[SCAN] Be4ThN4 [I4/mcm]: volume = 9.3 Å³/atom
[HSE06] AlPd3 [Pm-3m]: volume = 14.5 Å³/atom
[r2SCAN] YbIn2S4 [Cccm]: volume = 23.9 Å³/atom
[optB86b-vdW] AuSe3 [P2/c], spin polarisation off: volume = 23.8 Å³/atom
[r2SCAN] YAg3P [P4mm]: volume = 19.8 Å³/atom
[r2SCAN+rVV10] Pu4AsBr5 [C2/m]: volume = 30.3 Å³/atom
[r2SCAN+rVV10] C15H12AgN3O3S [P-1]: volume = 10.1 Å³/atom
[CHGNet 0.3.0 (machine-learned potential)] CdHg3Te4 [I-42m], under 3 GPa pressure: volume = 34.4 Å³/atom
[r2SCAN] Nb2V5Mo4 [P-1]: volume = 14.9 Å³/atom
[r2SCAN] TaNi15Zn4 [P4/mmm]: volume = 11.2 Å³/atom
[PBE+D3] LaV2Al20 [Fd-3m]: volume = 16.2 Å³/atom; vs experiment: volume 16.99 Å³/atom (diffraction)
[PET-MAD-S 1.6 (machine-learned potential)] NbWV2Si4 [Pmm2] (remark: doubtful: it relaxed to a cell whose proportions differ from the given one's by over 8%): volume = 14.0 Å³/atom
[r2SCAN+rVV10] ZnIn4As4S [R3m]: volume = 26.6 Å³/atom
[PBEsol] CsAuF4 [P4/mmm]: volume = 19.5 Å³/atom
[r2SCAN] Ca3Pt4Ga4 [I-43m]: volume = 20.7 Å³/atom
[PBEsol] CaRhN [P4_2/mmc]: volume = 15.6 Å³/atom